{"compound": "Ga₂Cu", "space_group": "P3̄m1, trigonal", "method": "PBEsol", "remark": "without LO-TO splitting", "highest zone-center phonon frequency [cm-1]": 210}
{"compound": "KGeSb", "space_group": "P6₃mc, hexagonal", "method": "PET-OMAD-S (machine-learned potential)", "formation energy [eV/atom]": -0.27}
{"compound": "Y₂OS₂", "space_group": "P2₁/c, monoclinic", "method": "r²SCAN", "calculated band gap [eV]": 2.96}
{"compound": "Ge₄SOSeTe", "space_group": "Pm, monoclinic", "method": "rVV10", "density [g/cm³]": 4.716, "mean distance to the nearest neighbour [Å]": 2.374, "lattice constant a [Å]": 4.872, "lattice constant b [Å]": 3.764, "lattice constant c [Å]": 10.51, "β of the conventional cell [°]": 94.96}
{"compound": "YPdGa", "space_group": "Pnma", "method": "PBE", "calculated band gap [eV]": 0.00}
{"compound": "Na₅Ca₂Al(PO₄)₄", "space_group": "Cc, monoclinic", "method": "r²SCAN", "formation energy [eV/atom]": -2.74}
{"compound": "HfGe₃O₈", "space_group": "C2/m, monoclinic", "system": "fixed TiGe₃O₈ cell", "method": "mBJ", "calculated smallest direct gap [eV]": 4.375}
{"compound": "InGaAlP₃", "space_group": "Imm2, orthorhombic", "method": "WC", "calculated smallest direct gap [eV]": 1.470}
{"compound": "Cd₂ZnSe₃", "space_group": "I4̄m2, tetragonal", "method": "PBEsol", "bulk modulus [GPa]": 56}
{"compound": "Fe₃Sn", "space_group": "Pm3̄m, cubic", "method": "r²SCAN", "volume [Å³/atom]": 14.0, "observed": "Fe3Sn (P63/mmc): volume 13.98 Å³/atom (diffraction)"}
{"compound": "cubic antiperovskite Mn₃AgN", "method": "r²SCAN", "energy above competing phases [meV/atom]": -15, "states at Fermi level [per eV per atom]": 0.25}
{"compound": "EuBe₃Al₂O₇", "space_group": "R3m, rhombohedral", "method": "PBEsol", "energy to lift an f electron into the empty bands, in the Hubbard-I limit [eV]": 3.2}
{"compound": "Mo₂AsN", "space_group": "P6̄m2, hexagonal", "method": "r²SCAN", "lowest optical phonon at the zone centre (negative if imaginary) [cm⁻¹]": 176.5, "resistivity from phonons at 300 K (in the basal plane) [μΩ cm]": 40.34, "resistivity from phonons at 300 K (along c) [μΩ cm]": 20.61, "electron-phonon coupling constant λ": 0.676, "electrons' mean free path at 300 K [nm]": 3.674}
{"compound": "wurtzite CdTe", "space_group": "P63mc", "method": "r²SCANh", "calculated smallest direct gap [eV]": 1.844, "observed": "CdTe (P63mc): band gap 1.47 eV (film, UV-Vis absorption)"}
{"compound": "ilmenite CdTiO3", "space_group": "R-3", "method": "HSEsol", "calculated smallest direct gap [eV]": 4.710, "observed": "CdTiO3 (R-3): band gap 4.0 eV (film, 151.04 nm, UV-Vis transmission)"}
{"compound": "AlN", "system": "sheet", "method": "PBE", "electron affinity [eV]": 2.34}
{"compound": "Y₄PtTe₃", "space_group": "Pm3̄m, cubic", "system": "wavelength: 633, thickness: 10", "method": "PBEsol, for the best-conducting or the mean polarisation", "energy of the lowest plasmon for the best-conducting or the mean polarisation [eV]": 15.39}
{"compound": "(1 0 0)-oriented ordered Zr₀.₅Ti₀.₅O₂ surface", "space_group": "C2/m, monoclinic", "system": "10.4-Å-thick slab", "method": "PBE", "surface energy [J/m2]": 0.78}
{"compound": "TlOCl", "space_group": "P4/nmm, tetragonal", "method": "r²SCAN+rVV10", "volume [Å³/atom]": 16.9}
{"compound": "fluorite-type PtSn₂", "method": "r²SCAN+rVV10", "density [g/cm³]": 10.69, "energy above competing phases [meV/atom]": -15, "cohesive energy [eV/atom]": 4.81, "states at Fermi level [per eV per atom]": 0.30}
{"compound": "Cu2CdGa2Te5", "space_group": "C2", "method": "the Wannier-Mott model (on r²SCAN's masses and permittivity)", "radius of the exciton by the Wannier-Mott model [Å]": 117.4, "binding energy of the exciton by the Wannier-Mott model [eV]": 0.005}
{"compound": "Ba₂La₂ZnW₂O₁₂", "space_group": "R3̄, rhombohedral", "method": "r²SCAN", "net magnetic moment [μB/atom]": 0.00}
{"compound": "KLiSe", "space_group": "P4/nmm, tetragonal", "method": "GW (G₀W₀@PBEsol)", "calculated smallest direct gap [eV]": 4.121}
{"compound": "AcSBr", "space_group": "Pca2₁, orthorhombic", "method": "r²SCAN+rVV10", "volume [Å³/atom]": 32.2}